Formula; Symmetry; Case; Theory; Remark; Result; measured
Hf3Ni4Si2; #189; -; r²SCAN; -; "interband ε2 at 3 eV 13; interband ε2 at 5 eV 9.3"; -
Sr4Sb2O; I4mm; +2.4% biaxial strain in the (001) plane; LDA; -; computed VBM–CBM gap 0.87 eV; -
ThAgPO; #129; -; HSE06 with spin–orbit coupling; -; "intrinsic a-axis conductivity normalised by the relaxation time τ at 300 K 0.0035 ×10¹⁸ per Ω m s; intrinsic a-axis conductivity normalised by the relaxation time τ at 600 K 0.17 ×10¹⁸ per Ω m s; intrinsic a-axis conductivity normalised by the relaxation time τ at 900 K 0.79 ×10¹⁸ per Ω m s; undoped electrical conductivity over relaxation time along the c axis at 300 K 0.00079 ×10¹⁸ per Ω m s; undoped electrical conductivity over relaxation time along the c axis at 600 K 0.039 ×10¹⁸ per Ω m s; undoped electrical conductivity over relaxation time along the c axis at 900 K 0.18 ×10¹⁸ per Ω m s"; -
NaY(PO4)F; #12; point defect H_i, at the allowed chemical potentials that minimize its formation energy; r2SCAN with HSE06 band edges; -; "E_f(q = +1, EF = E_VBM) -2.05 eV; E_f(q = 0, EF = E_VBM) 3.61 eV; E_f(q = -1, EF = E_VBM) 7.42 eV"; -
germanium-antimony-tellurium glass (24 at.% Ge, 24 at.% Sb and 52 at.% Te); -; -; r2SCAN+D3; a learned potential made the glass; computed gap without tail states 0.949 eV; -
Pd2AsSe; P21/c; (001) surface, 8.5 Å film; r²SCAN; -; computed VBM–CBM gap 0.00 eV; -
NiGe2 (nickel digermanide); #12; -; r²SCAN; -; "Bader volume averaged over Ni sites 12.4 Å3; Bader volume averaged over Ge sites 16.3 Å3"; -
Bi2N; #166; -; r2SCAN+D3(BJ); -; ΔHf 0.72 eV atom⁻¹; -
BiIn2SbTe4; #10; -; r2SCAN+rVV10; -; "vibrational free energy F_vib at T = 50 K 12 meV atom⁻¹; vibrational free energy F_vib at T = 100 K 2 meV atom⁻¹; vibrational free energy F_vib at T = 200 K -34 meV atom⁻¹; vibrational free energy F_vib at T = 298 K -82 meV atom⁻¹; vibrational free energy F_vib at T = 600 K -273 meV atom⁻¹; vibrational free energy F_vib at T = 1000 K -588 meV atom⁻¹"; -
SrZnIn2; #63; -; r²SCAN; -; "absorption cross section per particle volume (C_abs/V) for a small sphere immersed in water, 400 to 700 nm 11 μm²/μm³; absorption cross section per particle volume (C_abs/V) for a small sphere immersed in water, 700 to 1350 nm 4.9 μm²/μm³"; -
β-gallium(II) sulfide; -; -; GGA-PBEsol; -; "c33 10.9 GPa; c44 3.9 GPa; c66 41.5 GPa"; C33 36.4 GPa (β, neutron scattering), C44 8.1 GPa (β, single crystal, Brillouin scattering), C66 44.3 GPa (Brillouin scattering by Polian et al.)
BaGd2Se4; #62; -; r2SCAN+rVV10; -; "Ba phonon band center 87 cm⁻¹; Gd phonon band center 104 cm⁻¹; Se phonon band center 132 cm⁻¹"; -
Rh3IrSn4; #6; -; r²SCAN; -; average volume per atom 18.9 Å³ per atom; -
diamond-cubic germanium; -; -; vdW-DF2; -; "zone-centre transverse optical phonon frequency 239 cm⁻¹; ωLO(q → 0) 239 cm⁻¹"; zone-centre TO phonon 300.7 cm⁻¹ (TO and LO equal, Raman), zone-centre LO phonon 301 cm⁻¹ (diamond, 298 K)
La3Se2S; #139; -; r2SCAN+rVV10; -; "real relative permittivity (n² − k²) at 633 nm -2.0; ε″(633 nm) 2.2"; -
rhombohedral PrZnPO; -; 300 K; r²SCAN; -; "lattice component of thermal conductivity (κl) 9.8 W/m·K; isotopically pure lattice thermal conductivity 10 W/m·K; κL at 100 nm grain size 5.2 W/m·K; lattice heat diffusivity 4.8 mm²/s; volumetric specific heat at constant volume 2.02 MJ/(m³ K); heat-capacity-weighted relative anharmonic linewidth (% of phonon frequency) 1.8"; -
Sr2AgAl4Ge3; #115; -; r²SCAN; -; ΔHf -0.33 eV atom⁻¹; -
Al23.7Si17.2O37.2N21.9 glass; -; -; r2SCAN+rVV10; a learned potential made the glass; "density ρ 2.986 g/cm3; E-modulus 162.529 GPa; mean coordination of the cations 4.205; average bond distance 1.782 Å; E_form -2.339 eV atom⁻¹"; -
Sc3Se2S; #71; uniaxial [001] strain of +2%; HSE; -; wavenumber of the lowest-lying optical phonon at the Brillouin zone centre (negative if imaginary) 95.75 cm⁻¹; -
SbInS3; #11; -; GGA-PBEsol; -; "average high-frequency dielectric constant 11.83; orientationally averaged refractive index in the long-wavelength limit 3.439"; -
MgCd3SeTe3; P3m1; -; PBEsol+D3(BJ); -; "c13 34.28 GPa; c33 74.20 GPa; c44 10.01 GPa; Poisson's ratio (Hill) 0.380; polycrystalline P-wave velocity 3.387 km/s; transverse acoustic velocity vT in polycrystalline form 1.492 km/s"; -
amorphous Ti51Nb32Ta17 oxide; -; -; r2SCAN+rVV10; "a learned potential made the glass; this method failed its lab check; its conductivities tend to be low"; "κAF(100 K) 0.441 W/m·K; κAF(150 K) 0.624 W/m·K; κAF(200 K) 0.756 W/m·K; κAF(250 K) 0.852 W/m·K; κAF(400 K) 1.01 W/m·K; κAF(500 K) 1.06 W/m·K"; -
As2Se3 (arsenic selenide); #164; -; r2SCAN+rVV10; -; ΔHf -0.10 eV atom⁻¹; As2Se3 (monoclinic, P21/c): formation enthalpy -102.5 kJ/mol (298.15 K)
AgIrF6 (11-20); #148; top layer F, then F; r²SCAN; -; azimuthally averaged tensile surface stress 0.2 N/m; -
CaSc2ZrO6; #146; -; r²SCAN; without LO-TO splitting; highest-frequency Γ mode without LO–TO splitting 660 cm⁻¹; -
Cs2MoI6; P-3m1; -; AM05; -; magnetic moment 0.22 Bohr magnetons per atom; -
FrCuF3; #140; -; r²SCAN; -; magnetic moment 0.00 Bohr magnetons per atom; -
Ti3Hf electrode on amorphous Al2O3; -; -; r2SCAN with HSE06 band edges; "a learned potential made the glass; doubtful"; hole Schottky barrier 4.683 eV; -
HgCr2O4; Fd-3m; -; r2SCAN+U; -; bulk modulus B0 180 GPa; -
cubic C(100)/SiO2(001) [P41212]; -; -; r2SCAN+rVV10; -; "minimum distance across the interface d_min 1.40 Å; interfacial dipole energy -1.18 eV"; -
La5PdSe4; #139; -; r2SCAN+rVV10; -; bulk modulus B0 73 GPa; -
SrFeF5; #15; -; r2SCAN+U; -; magnetic moment 0.00 Bohr magnetons per atom; -